Computed values

| Formula | Space group | expt. | Theory | Result |
|---|---|---|---|---|
| Pt₃Ir₂V₃ | Immm | - | r2SCAN meta-GGA | magnetisation 0.064 T; spin polarisation at Fermi level 19 % |
| UAsS | P4/nmm | saturation moment per atom = 0.39 μB (4.2 K, spontaneous moment from easy-axis magnetisation) | r2SCAN meta-GGA | magnetisation 0.49 T; spin polarisation at Fermi level 72 % |
| cubic NiLaO₃ | - | - | r2SCAN+U | magnetisation 0.21 T; spin polarisation at Fermi level 100 % |
| WTi₂O₆ | P3̄1m | - | r2SCAN meta-GGA | magnetisation 0.25 T; spin polarisation at Fermi level 97 % |
| EuAl2Se2S2 | Cccm | - | r2SCAN+rVV10 | magnetisation 0.48 T |
| Co₄Hf₃Sc | Pmmm | - | r2SCAN meta-GGA | magnetisation 0.29 T; spin polarisation at Fermi level 67 % |
| YCo2Sb2 | P4/nmm | - | r2SCAN meta-GGA | magnetisation 0.098 T; spin polarisation at Fermi level -9 % |
| VU₂S₆ | P2₁/c | - | r2SCAN meta-GGA | magnetisation 0.32 T; spin polarisation at Fermi level 100 % |